DFT results

FrAu<sub>2</sub>As in Cmcm, No. 63; r²SCAN+rVV10; mean Bader charge on francium atoms: 0.80 e; mean Bader charge on gold atoms: -0.37 e; mean Bader charge on arsenic atoms: -0.07 e
Fm-3m LiF(100) on Fm-3m MgSe(100); r²SCAN+rVV10; separation work: 0.403 J m-2; minimum interfacial distance: 2.22 Å; interface dipole potential step ΔV: -1.85 eV
PdPtSi2 in P21/m; r2SCAN meta-GGA; reflectivity at 450 nm: 48 %; reflectivity at 550 nm: 43 %; reflectivity at 633 nm: 44 %; reflectivity at 650 nm: 44 %
Cu13TiSb3S16 in P-43n; r2SCAN meta-GGA; E above hull: 8 meV atom⁻¹; cohesive energy of the solid: 3.77 eV per atom; ρ<sub>calc</sub>: 4.69 g/cc; formation energy with SOC: -0.429 eV per atom
SnO<sub>2</sub> in Fddd, No. 70; rigid-ion Morse (force field); average volume per atom: 13.2 A^3/atom; vs lab value: SnO2 (P42/mnm): volume 11.91 Å³/atom (diffraction)
CsNO<sub>2</sub> in Imm2, No. 44; GAM (remark: doubtful); average electron effective mass: 3.55 m_e
TiC in P-6m2, No. 187, at the lattice parameters of MoC; HSE03; calculated band gap E<sub>g</sub>: 0.00 eV
LaPd<sub>2</sub>Cu<sub>3</sub> in P6/mmm, No. 191; r2SCAN meta-GGA; formation energy from the elements: -0.44 eV per atom
BiCoO3 in Pnma; r²SCAN+U; occupation n_2p per O atom: 5.1; occupied O 2p band center relative to the valence band maximum: -3.13 eV
Sr<sub>4</sub>BiNTe in I4mm, No. 107; r²SCAN + spin-orbit coupling (remark: The undoped crystal's own electrons and holes change the coefficient by 10 μV/K or more up to 10¹⁸ per cm³ at 900 K, and the second set's often at heavier doping and lower temperature too. Those values hang on the gap, and on giving electrons and holes the same relaxation time. r2SCAN usually makes a gap too narrow. HSE06 gives these bands a gap of 0.94 eV); intrinsic carrier concentration at 600 K: 2.3e+16 cm^-3; intrinsic carrier concentration at 900 K: 5.1e+17 cm^-3
AuSb<sub>4</sub>Te<sub>7</sub> in P-3m1, No. 164; r²SCAN+rVV10; unscreened Drude plasma energy: 1.91 eV; lowest unscreened intraband plasma energy over electric-field directions: 1.09 eV; position of the lowest plasmon resonance: 16.47 eV; −ε<sub>1</sub>/ε<sub>2</sub> at 633 nm: 0.04; fraction of incident sunlight absorbed by an opaque specimen: 34 %; visible light transmittance of a 10 nm film: 9 %
Mg2Ga2Se2S3 in P-3m1, holes; HSE06 + spin-orbit coupling; Seebeck coefficient at 600 K and a carrier concentration of 1e+18 cm⁻³: 703 μV K⁻¹; Seebeck coefficient at 600 K and a carrier concentration of 1e+19 cm⁻³: 505 μV K⁻¹; Seebeck coefficient at 600 K and a carrier concentration of 1e+20 cm⁻³: 308 μV K⁻¹; Seebeck coefficient at 600 K and a carrier concentration of 1e+21 cm⁻³: 115 μV K⁻¹
W<sub>3</sub>Te<sub>2</sub>Se<sub>4</sub> in P-6m2, No. 187, point defect Te<sub>W</sub>, Wyck. 1a, frac. coords. 0 0 0, most defect-favoring growth limit; r²SCAN+rVV10 with HSE06 band edges (remark: further charges may be stable); midgap formation energy: 3.99 eV
Mg2AgZn2Hg in C2/m, +2.25% biaxial strain in the (001) plane; r2SCAN meta-GGA (remark: without LO-TO splitting); highest phonon wavenumber at q = 0 (without LO–TO splitting): 235 1/cm
BaPt<sub>2</sub>GeSb in P2<sub>1</sub>/m, No. 11; r2SCAN meta-GGA; compression modulus: 90 GPa
non-crystalline Si<sub>21</sub>B<sub>57</sub>H<sub>22</sub> (density 2.141 g/cm³); r2SCAN meta-GGA (remark: a learned potential made the glass); zero-frequency dielectric constant: 15.158